DFT results

With DFT (r2SCAN), we obtain for Sc$_5$Ga$_2$O$_2$ (No. 74) a cell volume per atom of 17.7 Å^3/atom.
With r²SCAN+rVV10 with HSE06 band edges, we obtain for P63/mmc MoS2(0001) on R-3m B6O(0001) a VBM of MoS$_2$ relative to B$_6$O of 2.14 eV and a CBM of MoS$_2$ relative to B$_6$O of 0.787 eV.
Calculations on galena (PbS) (uniaxial strain ε = +1.5% along [110]) with rVV10 (remark: without LO-TO splitting) yield an ω$_{max}$(Γ) of 62 cm^-1. Experiment gives unstrained PbS (Fm-3m) a highest zone-centre phonon of 65.04 cm⁻¹ (300 K, zone-centre TO phonon).
Calculations on Au7GeBi2 (P-4m2) with DFT (r2SCAN) yield a NN Au–Au separation of 2.76 Å, a closest Au–Ge contact distance of 2.77 Å and a closest Au–Bi contact distance of 3.08 Å.
With MACE-MPA-0 (machine-learned potential), we obtain for ScTiP2 (R-3m) (at 5 GPa) a lowest Γ-point phonon frequency excluding acoustic modes (imaginary reported as negative) of 186.4 cm^-1.
With DFT (r2SCAN), we obtain for CsCOF3 (P21/c) a C$_{44}$ of 4.7 GPa, a C$_{55}$ of 8.1 GPa, a C$_{66}$ of 2.6 GPa, a C$_{15}$ of 1.1 GPa, a C$_{25}$ of -0.8 GPa and a C$_{35}$ of 2.0 GPa.
With r²SCAN+rVV10, we obtain for Cs$_3$Nb$_2$Cl$_9$ (No. 194) (evaluated at temperature T = 300 K) a phonon frequency below which 50% of the heat is carried of 26 cm^-1 and a phonon frequency below which 90% of the heat is carried of 64 cm^-1.
Calculations on In on Rb's site in Cs2RbInP2 (Ibam) with hybrid DFT (HSE06) (remark: further charges may be stable) yield a charge-state transition level (2+/0) referenced to the VBM of 0.43 eV and a charge-state transition level (2+/0) under the CBM of 1.12 eV.
Calculations on Y$_6$MgSi$_2$S$_{14}$ (No. 143) with DFT (r2SCAN) (remark: signs depend on the cell's orientation) yield an electronic EO coefficient r$_{13}$^el of 0.02 pm/V, an electronic EO coefficient r$_{33}$^el of 0.37 pm/V, an electronic EO coefficient r$_{51}$^el of 0.02 pm/V, an electronic EO coefficient r$_{41}$^el of 0.00 pm/V, an electronic EO coefficient r$_{22}$^el of 0.02 pm/V and an electronic EO coefficient r$_{11}$^el of 0.02 pm/V.
With r²SCAN+U, we obtain for Sr$_3$CoRhO$_6$ (No. 15) a mean Sr on-site force constant of 125 N/m, a mean Co on-site force constant of 111 N/m, a mean Rh on-site force constant of 559 N/m and a mean O on-site force constant of 158 N/m.
With PBEsol+DMFT at 600 K, we obtain for La$_2$RuN$_3$ (No. 71) a magnetic-ion share of the DMFT DOS at the gap edge where that share is smaller (0 if gapless or if a wide band sets the gap) of 0.00 %.
With DD-RSH-CAM, we obtain for interstitial Au in half-Heusler ScAuSn (F-43m) a charge-state transition level (0/-) referenced to the VBM of 0.03 eV and a charge-state transition level (0/-) under the CBM of 0.09 eV.
With DFT (r2SCAN), we obtain for K$_2$ZnGeTe$_4$ (No. 121) a r2SCAN gap without SOC of 0.60 eV.
With r²SCAN+U, we obtain for Li$_3$PuCl$_7$ (No. 8) a formation enthalpy of -2.00 eV/atom.
With DFT (r2SCAN), we obtain for Ti3RhC2 (P63/mmc) a wavelength of the dip in reflectivity of 480 nm and a R at the reflectance dip of 46 %.
With vdW-DF, we obtain for HfTiAg (No. 123) a theoretical E$_{gap}$ of 0.00 eV.
Calculations on GdGePO (No. 166) with r²SCAN+rVV10 yield a theoretical minimum direct band gap of 0.51 eV.
Calculations on YScPt$_4$Si$_2$ (No. 38) with DFT (r2SCAN) yield a C$_{44}$ of 91.8 GPa, a C$_{55}$ of 57.2 GPa and a C$_{66}$ of 82.2 GPa.
With PET-OMAD-S+D3(BJ) (machine-learned potential), we obtain for Al$_8$P$_7$As (No. 42) a G$_{VRH}$ of 41.34 GPa, a VRH-averaged elastic modulus E of 106.8 GPa, a polycrystalline Poisson's ratio ν (Hill average) of 0.292, a Vickers hardness H$_V$ from an empirical formula of 6.242 GPa, a longitudinal wave speed c$_L$ in a polycrystal of 7.350 km s⁻¹ and a polycrystalline shear wave velocity of 3.984 km s⁻¹.
With r²SCAN+rVV10, we obtain for KTl$_2$In$_3$Br$_6$ (No. 12) a b-axis hole effective mass of 0.53 m0, a hole mass parallel to the c-axis of 0.61 m0 and a hole effective mass perpendicular to the bc plane of 4.3 m0.
Calculations on hR3-CaSi$_2$ with DFT-LDA yield an average DOS within approximately ±0.2 eV of the Fermi level of 0.282 states/eV per atom, a mean Fermi velocity ⟨v$_F$⟩ of 4.149 10⁵ m/s, a G$_{VRH}$ of 50.67 GPa, a VRH-averaged elastic modulus E of 121.9 GPa, a C11 of 138.5 GPa and a C12 of 42.70 GPa.
Calculations on electron carriers in Ag$_2$BeSiS$_4$ (No. 82) with HSE06 + SOC yield a Seebeck coefficient S at T = 900 K and doping concentration 1e+18 cm⁻³ of -516 μV/K, a Seebeck coefficient S at T = 900 K and doping concentration 1e+19 cm⁻³ of -323 μV/K and a Seebeck coefficient S at T = 900 K and doping concentration 1e+20 cm⁻³ of -166 μV/K.
Calculations on hole-type charge carriers in SnS (No. 63) with r²SCAN + SOC (remark: The undoped crystal's own electrons and holes change the coefficient by 10 μV/K or more up to 10¹⁹ per cm³ at 900 K, and the second set's often at heavier doping and lower temperature too. Those values hang on the gap, and on giving electrons and holes the same relaxation time. r2SCAN usually makes a gap too narrow. HSE06 gives these bands a gap of 1.31 eV) yield a Seebeck coefficient S at T = 300 K and doping concentration 1e+18 cm⁻³ of 602 μV/K, a Seebeck coefficient S at T = 300 K and doping concentration 1e+19 cm⁻³ of 403 μV/K, a Seebeck coefficient S at T = 300 K and doping concentration 1e+20 cm⁻³ of 207 μV/K and a Seebeck coefficient S at T = 300 K and doping concentration 1e+21 cm⁻³ of 49 μV/K.
Calculations on C8H8O5 (P-1) with r²SCAN+rVV10 yield an effective mass of electrons of 5.90 m0.
With HSE06 + SOC, we obtain for electrons in HfZrSeS5 (Pm) a peak relaxation-time-normalized power factor at 300 K with S at least 100 μV K⁻¹ in absolute value of 11 ×10¹⁰ W/(m K² s).
Calculations on the Cmcm CaAg(111)/Pnma Ni$_2$Si(001) interface with r²SCAN+rVV10 yield an interfacial work of separation of 2.59 J m⁻², a shortest film–substrate distance of 2.59 Å and a ΔΦ (CaAg relative to Ni$_2$Si) of -1.56 eV.
With DFT (r2SCAN), we obtain for K$_8$Rh$_3$O$_8$ (No. 12) a magnetization of 0.030 T and a P(E$_F$) of 100 %.
With DFT (r2SCAN), we obtain for LaYO$_2$Te (No. 107) a mean La on-site force constant of 193 N/m, a mean Y on-site force constant of 176 N/m, a mean O on-site force constant of 154 N/m and a mean Te on-site force constant of 58 N/m.
With DFT (r2SCAN), we obtain for U4C2N (R-3m) a partial DOS of U 6d states at E$_F$ per eV and U atom of 0.19, a partial DOS of U 5f states at E$_F$ per eV and U atom of 1.70, a partial DOS of C 2p states at E$_F$ per eV and C atom of 0.028 and a partial DOS of N 2p states at E$_F$ per eV and N atom of 0.028.
Calculations on FrHS3 (P21) with r²SCAN+rVV10 yield a main component V$_{zz}$ of the EFG tensor at Fr of -9.04 ×10²¹ V/m², an electric field gradient asymmetry η at the francium nucleus of 0.83, a main component V$_{zz}$ of the EFG tensor at H of 1.25 ×10²¹ V/m², an electric field gradient asymmetry η at the hydrogen nucleus of 0.13, a magnitude of C$_Q$(H) of 0.086 MHz and a highest ν$_{NQR}$(H) of 0.068 MHz.
With rVV10, we obtain for AsSeCl (No. 156) (at a pressure of 4 GPa) (remark: without LO-TO splitting) an ω$_{max}$(Γ) of 275 cm^-1.
With r²SCAN+rVV10, we obtain for amorphous As37Te40Se23 (remark: a learned potential made the glass; this method failed its lab check; its conductivities tend to be low) an Allen-Feldman thermal conductivity at 100 K of 0.124 W/(m·K), an Allen-Feldman thermal conductivity at 150 K of 0.129 W/(m·K), an Allen-Feldman thermal conductivity at 200 K of 0.131 W/(m·K), an Allen-Feldman thermal conductivity at 250 K of 0.131 W/(m·K), an Allen-Feldman thermal conductivity at 400 K of 0.133 W/(m·K) and an Allen-Feldman thermal conductivity at 500 K of 0.133 W/(m·K).